Simulation summary

crystal; space group; theory; bulk modulus [GPa]; measured
Ca2Pt2ZnIn3; Cm, No. 8; DFT (r2SCAN); 71; -
palladium pyrophosphate (Pd2P2O7); C2/m, No. 12; DFT (r2SCAN); 78; -
indium phosphate (InPO4); I-4, No. 82; DFT (PBEsol); 17; InPO4 (Cmcm): bulk modulus = 97 GPa (powder, synchrotron XRD in a diamond anvil cell)
Pd5PtCu4; P4/mmm, No. 123; DFT (r2SCAN); 184; -
MoFeAs; Pnma, No. 62; DFT (r2SCAN); 176; -
MnPd7As2; I4/mmm; DFT (r2SCAN); 155; -
VCr4Al; P4/mmm, No. 123; DFT (r2SCAN); 115; -
La5Ge4; Pnma, No. 62; DFT (r2SCAN); 56; -